MgMnF4 (C2/c, #15) by r²SCAN+U -> largest sphere-integrated spin magnetic moment 4.28 μB
SrHfO3 (R-3, #148), at 300 K by r²SCAN -> a-axis lattice thermal conductivity 8.7 W/(m K), LTC along the b-axis 8.7 W/(m K), κ_L,c 5.7 W/(m K); vs experiment: SrHfO3 (Pnma): thermal conductivity = 5.125 W/(m K) (polycrystal, 300 K); SrHfO3 (orthorhombic perovskite, Pnma): thermal conductivity = 5.2 W/(m K) (ceramic, 298 K, corrected to 100% density)